| Formula | Symmetry | Case | Method | Cell volume per atom [Å³/atom] | lab value |
|---|---|---|---|---|---|
| W2CoNi2Si4 | P3m1 | - | HSE06 hybrid DFT | 13.8 | - |
| SrLaMn2Sn2 | P4mm | - | r2SCAN meta-GGA | 27.2 | - |
| orthorhombic scandium silver tin sulfide ScAgSnS4 | Imma | - | PET-OMat-S (machine-learned potential) | 22.7 | - |
| monoclinic niobium platinum telluride Nb2PtTe6 | C2/m | - | r2SCAN+rVV10 | 27.3 | - |
| trigonal YScCF2 | P3m1 | - | r2SCAN meta-GGA | 13.3 | - |
| orthorhombic gold indium telluride AuIn3Te5 | C222 | - | r2SCAN+rVV10 | 34.2 | - |
| trigonal potassium bismuth vanadium chloride KBiVCl6 | P-31c | - | r2SCAN+U+rVV10 | 29.0 | - |
| monoclinic Y3Cu3Zn intermetallic | C2/m | - | r2SCAN meta-GGA | 20.5 | - |
| Mg0.267Sc0.733S | Fm-3m | random mixed crystal | r2SCAN meta-GGA | 17.7 | - |
| tetragonal Mn2Nb5 intermetallic | I4/mmm | - | r2SCAN meta-GGA | 17.1 | - |
| Ti3BiN | Cmcm | - | r2SCAN meta-GGA | 16.0 | - |
| ScInGaCoO6 | R3 | - | DFT (PBEsol) | 10.5 | - |
| orthorhombic TaMo3 intermetallic | Immm | - | HSE06 hybrid DFT | 15.9 | - |
| GaN0.067P0.933 | P63mc | random mixed crystal | r2SCAN meta-GGA | 19.5 | - |
| orthorhombic NaLi2IBr2 | Cmc21 | - | r2SCAN+rVV10 | 29.1 | - |
| monoclinic Cd2Si2P3Sb | C2 | - | SevenNet-l3i5 (machine-learned potential) | 23.9 | - |
| CuAu-I ordered InGaAs2 | P-4m2 | - | PET-OMAD-S (machine-learned potential) | 25.4 | - |
| monoclinic potassium terbium bismuth telluride K3Tb2BiTe6 | C2/m | - | r2SCAN+rVV10 | 35.5 | - |
| L12 Ag3Mg | - | - | PET-OMAD-S (machine-learned potential) | 16.9 | volume 17.34 Å³/atom (diffraction) |
| 3R-ZrCl2 | R3m | - | r2SCAN-L | 22.3 | volume 21.33 Å³/atom (diffraction) |
| orthorhombic strontium gallium arsenide Sr3GaAs3 | Cmce | - | r2SCAN+rVV10 | 28.4 | Sr3GaAs3 (Pnma): volume 28.54 Å³/atom (200 K, diffraction) |
| PbTiSe3 | Pm-3m | - | TPSS | 24.8 | - |
| orthorhombic Al3B2P5 | Imm2 | - | DFT-LDA | 16.1 | - |
| CsHgAsO4 | P21/m | - | r2SCAN meta-GGA | 19.1 | - |
| SrPdZnGe2 | I-4m2 | - | r2SCAN meta-GGA | 19.8 | - |
| triclinic C10H7N3 | P-1 | (010) in-plane biaxial strain of -1.2% | rVV10 | 9.9 | unstrained C10H7N3 (P-1): volume 10.56 Å³/atom (293 K, diffraction) |
| SrMgSn | Pnma | - | r2SCAN meta-GGA | 29.6 | volume 29.35 Å³/atom (diffraction) |
| Ga4BPAs4 | Imm2 | - | BLYP | 22.6 | - |
| monoclinic Ag2BrCl4 | C2/m | - | r2SCAN+rVV10 | 25.2 | - |
| tetragonal TiCo2Al2 intermetallic | I4/mmm | at p = 6 GPa | optB86b-vdW | 12.7 | - |
| Li4InSbO6 | C2 | - | r2SCAN meta-GGA | 10.0 | - |
| monoclinic cesium lithium manganese chloride CsLiMnCl4 | P21/m | - | r2SCAN+U+rVV10 | 27.3 | - |